Computed values

antifluorite Mg$_2$Si, under biaxial strain of -1.6% in the (001) plane by PBEsol on HSE06 bands + spin-orbit coupling → orientation-averaged electron mobility at room temperature 615.8 cm²/(V s), average electron mobility in the strained plane at room temperature 555.7 cm²/(V s), electron mobility perpendicular to the strained plane at room temperature 735.9 cm²/(V s), hole mobility μ$_h$ at room temperature (averaged over directions) 212.9 cm²/(V s), 300 K average hole mobility in the plane of the applied strain 223.9 cm²/(V s), component of the hole mobility tensor normal to the strained plane at room temperature 190.8 cm²/(V s); vs measured: unstrained Mg2Si (Fm-3m): electron mobility 405 cm²/(V s) (300 K), hole mobility 65 cm²/(V s) (300 K, Hall mobility)
MgAl$_2$Se$_4$ (Fd-3m, cubic) by PBE0@PBE → calculated band gap 3.24 eV
HfTi$_4$C$_2$N$_3$ (Imm2, orthorhombic), (001)-plane biaxial strain: +2%, cell clamped out of plane by DFT-PBE → density of states N(E) averaged over approximately E$_F$ ± 0.2 eV 0.340 states/eV per atom, E$_{strained}$ − E$_{unstrained}$ 15.76 meV atom⁻¹, ⟨σ$_∥$⟩ (tension positive) 11.88 GPa
double perovskite Ba$_2$InNbO$_6$ by GW (G0W0@r2SCAN) → calculated band gap 5.43 eV
GdNiH$_3$ (Cmcm, orthorhombic) by DFT-r2SCAN → maximum phonon frequency ω$_{max}$ at the Gamma point (no NAC) 1444 cm^-1, wavenumber of the softest optical phonon 103 cm^-1, in-phase vibration frequency of H and its periodic replicas 1072 cm^-1
wolframite InTaO$_4$ (P2/c, monoclinic) by DD-r2SCANH with spin-orbit coupling → calculated band gap 6.21 eV
Ca2N (R-3m), -0.75% biaxial strain in the (0001) plane by PET-OMAD-S (machine-learned potential) → mean atomic volume 24.4 Å³ per atom; vs measured: unstrained Ca2N (R-3m): volume 24.02 Å³/atom (298 K, diffraction)
YTiTaO$_6$ (P312, trigonal) by DFT-r2SCAN → ΔE$_f$ -3.46 eV/atom
ZrBr$_4$ (P2/c, monoclinic), under biaxial strain of +1.5% in the (001) plane by DFT (LDA) → E$_{strained}$ − E$_{unstrained}$ 1.262 meV atom⁻¹, ⟨σ$_∥$⟩ (tension positive) 0.435 GPa
Ru$_2$Al$_3$ (I4/mmm, tetragonal) by DFT-r2SCAN → calculated band gap 0.00 eV
KF (Fm-3m, cubic), under biaxial strain of -1% in the (001) plane by PET-OMat-S (machine-learned potential) → mean atomic volume 19.6 Å³ per atom; vs measured: unstrained KF (Fm-3m): volume 19.11 Å³/atom (diffraction)
LiSi$_2$N$_3$ (Cmc2$_1$, orthorhombic) by DFT-r2SCAN → crystal density 3.00 g/cm^3, energy relative to competing phases -108 meV atom⁻¹, atomization energy per atom 5.54 eV/atom
fcc Al, under biaxial strain of +1% in the (110) plane by DFT-PBEsol (remark: doubtful: the k-mesh, or the interpolation on it, may be too coarse) → crystal density 2.734 g/cm^3, mean nearest-neighbour (NN) spacing 2.820 Å, distance from aluminum to the closest atom in its first coordination shell 2.820 Å, distance from aluminum to the furthest atom in its first coordination sphere 2.866 Å, ε$_{zz}$ (z normal to the (110) plane) -0.626 %; vs measured: unstrained Al (cubic, Fm-3m): density 2.7 g/cm³ (293 K)
Li (Im-3m), at 0.5 GPa by DFT-PBEsol → density of states N(E) averaged over approximately E$_F$ ± 0.2 eV 0.476 states/eV per atom, average Fermi velocity 8.345 10⁵ m/s, Drude plasma energy ħω_p averaged over directions 6.797 eV, ρ$_{0λ}$ averaged over transport directions 9.200 10⁻¹⁶ Ω m²; vs measured: Li (Im-3m) at ambient pressure: plasma energy 6.4 eV (Drude fit to optical data)
RuPtAgTa (F-43m, cubic) by DFT-PBEsol → mean atomic volume 15.5 Å³ per atom
CsKU2Si4O14 (Amm2) by DFT-r2SCAN → magnetic moment per atom 0.00 Bohr magnetons per atom
MnCo2B2 (Cmmm) by DFT-r2SCAN → crystal density 6.99 g/cm^3, energy relative to competing phases 158 meV atom⁻¹, atomization energy per atom 5.20 eV/atom, D(E$_F$) 0.36 per eV per atom
graphite (C) (P6$_3$/mmc, hexagonal), under biaxial strain of -1.2% in the (0001) plane by r2SCAN+rVV10 → mean atomic volume 8.5 Å³ per atom; vs measured: unstrained C (P63/mmc): volume 8.82 Å³/atom (diffraction)
KVOF$_3$ (Amm2, orthorhombic) by r2SCAN+rVV10 → mean atomic volume 14.8 Å³ per atom
SnGe$_3$Te$_4$ (R-3m, rhombohedral) by DFT-PBEsol → lowest ω$_{opt}$(Γ) (< 0 if imaginary) -61.56 cm^-1
rutile-type FeO$_2$ by DFT-HSE06 → calculated band gap 2.12 eV
beta-SiBr$_4$ by r2SCAN+D4 → mean atomic volume 34.1 Å³ per atom; vs measured: volume 33.91 Å³/atom (147 K, diffraction)
In$_2$AlSbAs$_2$ (I-4m2, tetragonal) by DFT-PBEsol → lowest ω$_{opt}$(Γ) (< 0 if imaginary) 38.47 cm^-1
cubic ScN by DFT-r2SCAN → calculated minimum direct energy gap 1.284 eV; vs measured: smallest direct gap 2.1 eV (rock-salt)